Computed values

When Zn5Ga6Al (C2/m, No. 12) is calculated with r²SCAN, the CIELAB lightness L* is 92, the CIELAB a* is -1, the CIELAB b* is -4 and the C* (CIELAB color) is 4.
When La2CoRu2 (Immm, No. 71) is calculated with r²SCAN, the volume per atom is 21.1 Å^3/atom.
We ran HSE06+SOC on B2 RhAl (Pm-3m) and found that its undoped Seebeck coefficient at 300 K in the density-of-states scattering model is 6 uV/K, its undoped Seebeck coefficient at 600 K in the density-of-states scattering model is 13 uV/K and its undoped Seebeck coefficient at 900 K in the density-of-states scattering model is 19 uV/K.
We ran r2SCAN with HSE06 band edges on F_S in LaGaOS2 (Pbcm, No. 57) (4d site at (0.34, 0.51, 0.25)) and found that its charge-state transition level (-/+) referenced to the VBM is 2.17 eV and its charge-state transition level (-/+) under the CBM is 0.87 eV.
We ran r²SCAN on Ce5SmN6 (C2/m, No. 12) and found that its ω_p is 2.94 eV, its Fermi velocity v_F (rms) is 2.45 ×10⁵ m/s, its ρλ is 20.2 ×10⁻¹⁶ Ω m², its smallest principal plasma frequency is 2.87 eV, its max. plasma freq. is 2.98 eV and its ρλ product along the best axis is 19.8 ×10⁻¹⁶ Ω m².
We ran r2SCAN+rVV10 on K2LiTiAs2 (Ibam) (at 600 K) and found that its phonon thermal conductivity along the a axis is 1.7 W/m-K, its κ_ph ∥ b is 0.88 W/m-K and its κ_L along c is 2.3 W/m-K.
When Ca2MgTe3 (P-3m1, No. 164) is calculated with LDA, the harmonic mean of the directional hole effective masses is 0.326 m₀.
When the Ca4GeN4 (10-1) surface (P21/c, No. 14) (outermost layer Ge, subsurface N, from the bulk band edges) is calculated with HSE06, the surface EA is 2.03 eV.
When 2H-MoTe2 (P63/mmc, No. 194) is calculated with r2SCAN+rVV10, the volume per atom is 25.7 Å^3/atom. When MoTe2 (P63/mmc) is measured, the volume is 24.96 Å³/atom (diffraction).
We ran r²SCAN on SrY2O4 (Pnma, No. 62) and found that its static dielectric constant ε_0 is 18.7. In the lab, it shows a static permittivity of 15.4 (polycrystal, microwave measurement at 11 GHz).
We ran HSE06 on Al5B2P2As5 (R3m) and found that its enthalpy of formation is -0.31 eV atom⁻¹.
We ran r2SCAN+SOC on TlBr2 (Pnna, No. 52) and found that its ratio of a-axis electrical conductivity to relaxation time at 900 K without doping is 0.00017 ×10¹⁸ per Ω m s, its b-axis electrical conductivity per relaxation time σ/τ of the undoped material at 900 K is 0.00017 ×10¹⁸ per Ω m s and its ratio of c-axis electrical conductivity to relaxation time at 900 K without doping is 0.00018 ×10¹⁸ per Ω m s.